La4Rh3 on diamond(110) by DFT (r2SCAN) → interface energy 3.56 J/m²
FrLiHgS₂ (I4̄m2) by PET-MAD-S 1.6+D3(BJ) (machine-learned potential) → formation energy -1.08 eV per atom
Ag₂AuSiTe₄ (I4̄2m) by r2SCAN+rVV10 → mean Bader charge (Ag) 0.12 e, mean Bader charge (Au) -0.22 e, mean Bader charge (Si) 0.81 e, mean Bader charge (Te) -0.21 e
ZnSc₆S₅ (C2/m) by hybrid DFT (HSE06) → calculated band gap 0.00 eV
SrSnF₆ (R3̄m) by PBEsol+U → elastic constant C11 71.02 GPa, elastic constant C12 69.34 GPa, elastic constant C13 34.98 GPa, elastic constant C33 120.1 GPa, elastic constant C44 12.80 GPa
amorphous Ge-Te-Sb-Se (30 at.% Te, 20 at.% Sb and 6 at.% Se, balance Ge) by r2SCAN+rVV10 (remark: a learned potential made the glass) → harmonic heat capacity (100 K) 0.189 J/(g K), harmonic heat capacity (150 K) 0.218 J/(g K), harmonic heat capacity (200 K) 0.231 J/(g K), harmonic heat capacity (250 K) 0.238 J/(g K), harmonic heat capacity (300 K) 0.242 J/(g K), harmonic heat capacity (400 K) 0.246 J/(g K)
La₂MgIr₄Ga₃ (P4̄m2) by DFT (r2SCAN) → colour CIELAB (L*) 77, colour CIELAB (a*) 2, colour CIELAB (b*) -5, colour CIELAB (C*) 5
Cu₂InAlS₄ (I4̄2m), V(Cu) by DD-RSH-CAM → transition level above valence band (0/-1) 0.14 eV, transition level below conduction band (0/-1) 2.27 eV
C₁₆H₁₂CuN₈ (C2/c) by r2SCAN+rVV10 → shear modulus 4.4 GPa, Young's modulus 12.2 GPa, Poisson ratio 0.37, density 1.58 g/cm³, hydrostatic bulk modulus 13.8 GPa, universal anisotropy index 2.0
VFe (P2₁/m) by DFT (r2SCAN) (remark: not the ground state; doubtful) → magnetic moment 0.62 μB per atom; vs experiment: VFe (Pm-3m): net moment = 0.41 μB/atom (roughly)
molybdenum(110) deposited on magnesium orthosilicate (100) by r2SCAN+rVV10 → spacing 2.33 Å
AgZnGa₅ (C2/c) by DFT (r2SCAN) → mean Bader basin volume (Ag) 20.0 Å³, mean Bader basin volume (Zn) 16.1 Å³, mean Bader basin volume (Ga) 18.0 Å³
SrCu₂O₂ (Fddd) by DFT (r2SCAN) → lattice constant a 7.717 Å, lattice constant b 7.718 Å, lattice constant c 9.845 Å
Fe₁₃Si₂ (P1̄) by DFT (r2SCAN) → elastic constant (C44) 71.8 GPa, elastic constant (C55) 85.1 GPa, elastic constant (C66) 95.4 GPa, elastic constant (C14) -0.7 GPa, elastic constant (C15) -49.5 GPa, elastic constant (C16) 15.9 GPa
KRbMg₂As₂ (P4mm) by DFT-PBEsol (remark: without LO-TO splitting) → highest zone-center phonon 292 cm⁻¹
Rb₂HgZr₃O₈ (R3m) by hybrid DFT (HSE06) → calculated least direct gap 3.94 eV, calculated band gap with spin-orbit coupling 3.84 eV, calculated least direct gap with spin-orbit coupling 3.86 eV
strontium(001) deposited on W-ended tungsten carbide (0001) by r2SCAN+rVV10 → work of separation 1.81 J/m², work of adhesion (at most twice the metal's surface energy) 0.84 J/m², contact angle 0 degrees, spacing 2.98 Å
BaCrSi₄O₁₀ (P4/ncc) by r2SCAN+U → electron effective mass 0.69 electron masses
Nb₂Co₃Ir₃ (Pm) by DFT (r2SCAN) → plasma frequency 2.93 eV, rms Fermi velocity 3.12 ×10⁵ m/s, resistivity times mean free path 20.3 ×10⁻¹⁶ Ω m², lowest plasma frequency 2.42 eV, highest plasma frequency 3.47 eV, resistivity times mean free path along best axis 14.7 ×10⁻¹⁶ Ω m²
Ba₂Lu₂O₅ (P4/mmm), -3% biaxial strain in the (001) plane by r2SCAN+D4 (remark: without LO-TO splitting) → highest zone-center phonon 703 cm⁻¹
Cs₈SI₃Cl₃ (R3̄m) by r2SCAN+rVV10 → energy above hull 71 meV/atom, cohesive energy 3.02 eV/atom, density 3.39 g/cm³, formation energy with spin-orbit coupling -1.837 eV/atom
MgZn2HgTe4 (I-4) by DFT-PBEsol (remark: doubtful) → static dielectric constant 12.7
ZrMo₂(111) on a tin selenide (100) [Pnma] substrate by r2SCAN+rVV10 (remark: this method failed a lab check: work of separation) → work of separation 2.75 J/m²
La₂AgCuO₂S₂ (P4̄m2), hole-type charge carriers by HSE06 + SOC → Seebeck coefficient at 600 K (doping 1e+18 per cm³) 665 μV/K, Seebeck coefficient at 600 K (doping 1e+19 per cm³) 468 μV/K, Seebeck coefficient at 600 K (doping 1e+20 per cm³) 274 μV/K, Seebeck coefficient at 600 K (doping 1e+21 per cm³) 108 μV/K
Sr₃Zn₂Sn₄ (C2/m) by DFT (r2SCAN) → interband ε2 (0.5 eV) 8.1, interband ε2 (0.75 eV) 11, interband ε2 (1 eV) 20, interband ε2 (1.25 eV) 18, interband ε2 (1.5 eV) 17, interband ε2 (2 eV) 21
amorphous HfO₂, Ir(Hf), mean over sites by hybrid DFT (HSE06) (remark: this method missed its lab check; a learned potential made the glass) → vertical level above valence band (charge -2 to -3) 5.03 eV, vertical level below conduction band (charge -2 to -3) 0.57 eV, vertical level above valence band (charge -3 to -2) 2.45 eV, vertical level below conduction band (charge -3 to -2) 3.17 eV
Lu₆Ga₂N (Fm3̄m) by hybrid DFT (HSE06) → volume 22.4 Å³ per atom
MnSb2N4H8S4 (C2/c) by r2SCAN+rVV10 → mean Bader charge (Mn) 1.41 e, mean Bader charge (Sb) 1.22 e, mean Bader charge (N) -0.82 e, mean Bader charge (H) 0.41 e, mean Bader charge (S) -0.96 e
Ag₅Al₂ (C2/c) by DFT (r2SCAN) → states at the Fermi level per eV per atom of its element (Ag 4d) 0.052, states at the Fermi level per eV per atom of its element (Al 3p) 0.41
Ba₁₂Zn₆Al (Im3̄) by DFT (r2SCAN) → site moments (Al) 0.04 μB
B19 NbPt, +0.8% uniaxial strain along [001] by hybrid DFT (HSE06) (remark: without LO-TO splitting) → highest zone-center phonon 211 cm⁻¹
ZnGa₂TeSe₃ (P1) by r2SCAN and r2SCAN+rVV10 (remark: signs depend on the cell's orientation) → Pockels coefficient (r41) 3.74 pm/V, Pockels coefficient (r63) 3.68 pm/V, Pockels coefficient (r52) 3.66 pm/V, Pockels coefficient (r23) 1.04 pm/V, Pockels coefficient (r11) 0.95 pm/V, Pockels coefficient (r53) 0.84 pm/V